First-principles data

| Crystal | Space group | Case | Functional | Remark | Result | expt. |
|---|---|---|---|---|---|---|
| LiFeAlF6 | P42nm | - | hybrid DFT (HSE06) | - | calculated smallest direct gap 4.42 eV | - |
| Rb3Na2TlBi2 | P3m1 | - | r2SCAN+rVV10 shifted to the HSE06 gap | - | calculated absorption edge offset above E$_{g}$ 0.36 eV; E$_{onset}$ (direct absorption, α = 10/μm) 1.18 eV; 589 nm absorption coefficient due to k-conserving transitions 45 per μm; ideal solar cell efficiency η (thickness L = 0.5 μm, direct absorption) 18.7 % | - |
| LaPtInGa$_{2}$ | F222, #22 | - | r2SCAN+D3(BJ) | - | electronic density of states near the Fermi level (within about 0.4 eV) 0.436 states/eV per atom | - |
| Na3Ca2RhO6 | C2/m | - | r2SCAN + spin-orbit coupling | - | orbital moment per Rh atom for M ∥ [0.96 0 1] 0.107 μB; Rh orbital moment for magnetization along the b axis 0.102 μB | - |
| Ca2La3Ru | Immm | - | DFT (r2SCAN) | - | ε$_{2}$ at 3 eV excluding the intraband (Drude) term 9.3; ε$_{2}$ at 5 eV excluding the intraband (Drude) term 3.6 | - |
| Cs2Zr(BO3)2 | R-3m | - | r2SCAN+rVV10 | - | energy above hull (E$_{hull}$) 0.0 meV per atom; atomization energy per atom 6.23 eV atom⁻¹; mass density 4.67 g/cc | - |
| MgNiCo2O6 | P-1 | - | r2SCAN+U | - | calculated energy gap 1.1 eV | - |
| RbNa2Sc3S6 | Cm | on the lattice of RbNa2Sc3Se6 | DFT (r2SCAN) | doubtful: a control may not isolate what it is meant to, or may not be quite as described; without LO-TO splitting | highest Γ-point phonon frequency 311 cm⁻¹ | - |
| ordered Mg$_{0.5}$Cd$_{0.5}$Se | R3m, #160 | - | r2SCAN+rVV10 and r2SCAN | - | elastic stiffness C11 78.5 GPa; elastic stiffness C12 41.8 GPa; elastic stiffness C13 36.6 GPa; elastic stiffness C33 82.5 GPa; elastic stiffness C44 13.4 GPa; elastic stiffness C14 -6.9 GPa | - |
| Sr$_{2}$CuGe$_{3}$ | Fmmm, #69 | - | DFT (r2SCAN) | - | elastic stiffness C44 34.8 GPa; elastic stiffness C55 57.3 GPa; elastic stiffness C66 34.8 GPa | - |
| GaAtCl | C2/m | - | r2SCAN+rVV10 shifted to the HSE06 gap | - | calculated absorption edge offset above E$_{g}$ 0.04 eV; E$_{onset}$ (direct absorption, α = 10/μm) 3.41 eV; 589 nm absorption coefficient due to k-conserving transitions 0.00 per μm; ideal solar cell efficiency η (thickness L = 0.5 μm, direct absorption) 11.8 % | - |
| Ag$_{12}$CuAu | Cmmm, #65 | uniaxial [100] strain of -1% | DFT (r2SCAN) | - | electronic density of states near the Fermi level (within about 0.4 eV) 0.254 states/eV per atom | - |
| 2H delafossite AgAlO$_{2}$ | - | missing O atom, host decomposition products as atomic reservoirs | r2SCAN with HSE06 band edges | further charges may be stable | defect formation energy at mid-gap 3.90 eV | - |
| Sr3EuIrO6 | R-3c | - | DFT (r2SCAN) | - | electron effective mass along c 5.2 m_e | - |
| YZrNi$_{8}$B$_{2}$ | P6/mmm, #191 | - | DFT (r2SCAN) | - | CIE L* 83; a* coordinate in CIELAB color space 0.00; CIE b* -1; chroma C* 1 | - |
| WPt2Cu | P4/mmm | - | rev-vdW-DF2 | - | elastic Debye temperature θ$_{D}$ 335.3 K | - |
| Mg$_{5}$O$_{2}$(AsO$_{4}$)$_{2}$ | P$\bar{1}$, #2 | - | r2SCAN+U | - | bulk elastic modulus 63 GPa | - |
| CaAu$_{6}$Si$_{2}$ | P4/mmm, #123 | - | DFT (r2SCAN) | - | bulk elastic modulus 118 GPa | - |
| changchengite (BiIrS) | - | (110) surface, outermost layer S, subsurface Ir | DFT (r2SCAN) | - | WF 4.9 eV | - |
| Cs2TiI4Cl2 | C2/m | - | r2SCAN+rVV10 | - | hole effective mass along the b axis 0.57 m_e; m* of holes at 8° from the a-axis 7.5 m_e; m$_{h}$* (8° from c*) 16 m_e | - |
| Y$_{3}$O$_{4}$Br | Cmcm, #63 | Y interstitial | DD-RSH-CAM | - | (3+/2+) level relative to the valence band maximum 5.44 eV; (3+/2+) level's depth below the conduction band minimum 1.75 eV; (2+/+) level relative to the valence band maximum 5.68 eV; (2+/+) level's depth below the conduction band minimum 1.51 eV; (+/0) level relative to the valence band maximum 6.76 eV; (+/0) level's depth below the conduction band minimum 0.43 eV | - |
| C$_{14}$H$_{8}$Br$_{2}$ | P2$_{1}$, #4 | - | r2SCAN+rVV10 | - | volume 11 Å³/atom | volume = 11.65 Å³/atom (223 K, diffraction) |
| elpasolite-type Cs$_{2}$KAgF$_{6}$ | - | - | DFT (r2SCAN) | - | V$_{zz}$(Cs) 0.00 ×10²¹ V/m²; V$_{zz}$(K) 0.017 ×10²¹ V/m²; quadrupole asymmetry parameter for potassium 0.00; magnitude of C$_{Q}$(K) 0.025 MHz; frequency of the uppermost K NQR line 0.013 MHz; V$_{zz}$(Ag) 0.00 ×10²¹ V/m² | - |
| Ta$_{6}$CrAl | Pm$\bar{3}$, #200 | - | DFT (r2SCAN) | - | bulk elastic modulus 186 GPa | - |
| GeTeSe | C2/m | at 300 K | r2SCAN+rVV10 | - | lattice thermal conductivity along the a axis within a single 100 nm grain 0.45 W/(m·K); intragranular κ$_{lat}$ along the b axis (grain size 100 nm) 5.1 W/(m·K); lattice thermal conductivity κ$_{L}$ of an individual 100 nm crystallite along the c axis 0.51 W/(m·K) | - |
| La$_{6}$AsP$_{3}$Se$_{2}$ | C2, #5 | (100)-plane biaxial strain: +0.8% | DFT (r2SCAN) | - | lowest zone-center optical phonon frequency (negative if imaginary) 91.10 cm⁻¹ | - |
| C10H10CuN2O6P2 | P-1 | - | r2SCAN+rVV10 | - | electron effective mass 21.00 m_e | - |
| LiLa$_{4}$AgO$_{8}$ | Cmmm, #65 | - | r2SCAN shifted to the HSE06 gap | - | a-axis refractive index at 589 nm 2.35; n$_{b}$(589 nm) 2.04; real part of the refractive index for E ∥ c at 589 nm 2.35 | - |
| amorphous Ge36Te42Se22 | - | - | r2SCAN+rVV10 | a learned potential made the glass | optical dielectric constant 12.2; zero-frequency dielectric constant 19.5 | - |
| Y$_{2}$O$_{2}$(O$_{2}$) | P2$_{1}$/c, #14 | - | DFT (r2SCAN) | - | formation energy -3.1 eV atom⁻¹ | - |
| Li$_{2}$PaSnCl$_{8}$ | P$\bar{1}$, #2 | - | r2SCAN+rVV10 | - | electron effective mass along a direction 12° from [11$\bar{1}$] 26 m_e; electron effective mass along a direction 20° from [101] 34 m_e | - |
| SrAl2O(BO3)2 | P-6 | - | DFT (r2SCAN) | - | ε$_{∞}$ 2.37; frequency of the lowest-lying optic mode at the zone centre 66 cm⁻¹; highest phonon frequency at Γ with the non-analytical term correction 1413 cm⁻¹ | - |